DFT results

Calculations on NiPtSc2 (Fm-3m) with r2SCAN yield an atomic volume of 16.7 A^3/atom.
With r2SCAN, we obtain for AgKS (Cmcm) an atomic volume of 26.7 A^3/atom.
Calculations on CrPSr (P4/nmm) with r2SCAN+rVV10 yield an atomic volume of 24.4 A^3/atom.
With r2SCAN, we obtain for K2Nb4O11 (R3c) an atomic volume of 12.4 A^3/atom.
Calculations on Ga3LiMg2 (P6_3/mmc) with r2SCAN yield an atomic volume of 17.7 A^3/atom.
Calculations on CeRhSi (P213) with r2SCAN yield an atomic volume of 21.1 A^3/atom.
With HSE06, we obtain for Li2SrGeO4 (lithium strontium germanate) (I-42m) an atomic volume of 11.7 A^3/atom.
With r2SCAN, we obtain for TiNiBe2 (Fm-3m) an atomic volume of 10.4 A^3/atom.
With r2SCAN+rVV10, we obtain for Se3TaTl (C222_1) an atomic volume of 26.6 A^3/atom.
With r2SCAN, we obtain for LiScSi2Zn2 (P-3m1) an atomic volume of 15.7 A^3/atom.
With r2SCAN, we obtain for Al3FeGd2 (R-3m) an atomic volume of 19.8 A^3/atom.
Calculations on cubic SrF2 (Fm-3m) with RPBE yield an atomic volume of 17.8 A^3/atom. Experiment gives it a volume of 15.54 Å³/atom (diffraction).
Calculations on Ge2LiO6V (P-1) with r2SCAN+U yield an atomic volume of 9.4 A^3/atom. In the lab, Ge2LiO6V (P21/c) shows a volume of 11.04 Å³/atom (diffraction).
Calculations on c-boron phosphide with HSE06 yield an atomic volume of 11.6 A^3/atom. As measured, BP (F-43m) has a volume of 11.68 Å³/atom (diffraction).
With PBEsol, we obtain for rock-salt barium telluride (Fm-3m) (+1% biaxial strain in the (110) plane) an atomic volume of 42.5 A^3/atom. Experimentally, unstrained BaTe (Fm-3m) has a volume of 42.62 Å³/atom (diffraction).
Calculations on enargite (AsCu3S4) with r2SCAN+rVV10 yield an atomic volume of 17.9 A^3/atom. In the lab, AsCu3S4 (Pmn21) shows a volume of 18.46 Å³/atom (diffraction).
Calculations on BH6Sc (Pban) with r2SCAN yield an atomic volume of 7.2 A^3/atom.
With r2SCAN, we obtain for ZrV2H6 (I4/mmm) an atomic volume of 7.4 A^3/atom.
Calculations on Co2InSc2 (P4/mbm) with r2SCAN yield an atomic volume of 17.4 A^3/atom.
Calculations on GeSi14C (P3m1) (-0.8% uniaxial strain along [11-20]) with PBEsol yield an atomic volume of 18.9 A^3/atom.
Calculations on Lu5PtTe4 (R-3m) with r2SCAN+rVV10 yield an atomic volume of 26.5 A^3/atom.
Calculations on CO6SiSn (P2) with PBE yield an atomic volume of 13.4 A^3/atom.
With MACE-MPA-0 (machine-learned potential), we obtain for ordered Hf0.5Ti0.5O2 (Pmn2_1) (-2.4% biaxial strain in the (010) plane) an atomic volume of 18.8 A^3/atom.
With WC, we obtain for L12 ScPt3 (Pm-3m) an atomic volume of 15.5 A^3/atom. In the lab, it shows a volume of 15.50 Å³/atom (diffraction).
Calculations on c-sodium thiophosphate with r2SCAN yield an atomic volume of 21.2 A^3/atom. In the lab, Na3PS4 (P-421c) shows a volume of 21.44 Å³/atom (300 K, diffraction).
Calculations on Bi2In2Se5Te (R3m) with HSE06+D3 yield an atomic volume of 26.3 A^3/atom.
Calculations on TiAl3-type Ga3Nb (+1.5% biaxial strain in the (001) plane) with LDA yield an atomic volume of 15.4 A^3/atom. When unstrained Ga3Nb (I4/mmm) is measured, the volume is 15.69 Å³/atom (diffraction).
With r2SCAN+rVV10, we obtain for K2NaAu3Bi2 (R3m) an atomic volume of 28.3 A^3/atom.
With r2SCAN+rVV10, we obtain for CoTa8Te (Pmmn) an atomic volume of 18.4 A^3/atom.
With PET-OMAD-S+D3(BJ) (machine-learned potential), we obtain for ZnTe (zinc telluride) (+1% uniaxial strain along [111]) an atomic volume of 27.1 A^3/atom. In the lab, unstrained ZnTe (F-43m) shows a volume of 28.22 Å³/atom (diffraction).
Calculations on RbNaCrO4 (P3) with r2SCAN yield an atomic volume of 16.0 A^3/atom.
Calculations on zinc-blende GaSb (F-43m) with LDA yield an atomic volume of 27.8 A^3/atom.